| compound | conventional cell volume [Å³], experimental |
|---|---|
| BaTiO3 (hexagonal, P63/mmc, 30 atoms per cell) | 396.4 |
| Zn4P6N12O (I-43m, Z = 2) | 560 |
| KCo2As2 (ThCr2Si2-type tetragonal, I4/mmm, 10 atoms per cell, single crystal, 150 K, single-crystal x-ray diffraction) | 197 |
| TmIr (Pm-3m, 2 atoms per cell, diffraction) | 37.7 |
| Be (hcp, P63/mmc, 2 atoms per cell) | 16.2 |
| Er (hcp, P63/mmc, 2 atoms per cell, 297 K) | 61.27 |
| YRh2 (Fd-3m, Z = 8, diffraction) | 419.9 |
| C10H4NS2 (P21/c, Z = 4, 173 K, diffraction) | 798.7 |
| La3AuGeS7 (P63, Z = 2, single crystal, 100 K, single-crystal X-ray diffraction) | 550.2 |
| LiMn2O4 (Fd-3m, 56 atoms per cell, polycrystal, 298 K, X-ray diffraction) | 561.8 |
| N2H12CuC6O4 (P21/c, Z = 2, 123 K, diffraction) | 422.5 |
| V2ZnO4 (spinel, Fd-3m, Z = 8) | 588.5 |
| HoIr (CsCl type, Pm-3m, Z = 1) | 38.72 |
| CeMgZn2 (Heusler-type cubic, Fm-3m, Z = 4, polycrystal, 298 K, X-ray diffraction) | 346.4 |
| C10H8I2N2Zn (C2/c, Z = 4, 100 K, diffraction) | 1286 |
| MgS (Fm-3m, 8 atoms per cell, powder, X-ray diffraction) | 141.4 |
| YbC6 (P63/mmc, Z = 2, powder X-ray diffraction) | 148.8 |
| Al2Si4O11 (P-1, Z = 1, diffraction) | 222 |
| BaF2 (cubic, Fm-3m, Z = 4) | 237.9 |
| IrSb (NiAs type, P63/mmc, Z = 2) | 76 |
| C7H7ClCoN2O4 (C2/c, 88 atoms per cell, 295 K, diffraction) | 922.1 |
| SrS (Fm-3m, Z = 4, diffraction) | 218.1 |
| SnO2 (tetragonal, P42/mnm, 6 atoms per cell) | 71.91 |
| Cu2O (cuprite, Pn-3m, 6 atoms per cell) | 77.77 |
| Ta3MnAl2C (eta (filled Ti2Ni type), Fd-3m, 112 atoms per cell) | 1565 |
| CaWO4 (scheelite, I41/a, 24 atoms per cell) | 310.5 |
| ZnPd(CN)4 (P42/mcm, Z = 2, single crystal, 291 K, single-crystal X-ray diffraction) | 387.5 |
| Cs2NaBiMo3O12 (R3c, hexagonal axes, Z = 12, 300 K, diffraction) | 4026 |
| ReBe2 (MgZn2 type, P63/mmc, 12 atoms per cell) | 116.6 |
| GdSb (rock salt, Fm-3m, Z = 4, quoted from earlier literature) | 239.5 |
| CeOCl (PbFCl type, P4/nmm, Z = 2) | 113.7 |
| Bi2SeO2 (I4/mmm, 10 atoms per cell, high-resolution X-ray diffraction) | 184.3 |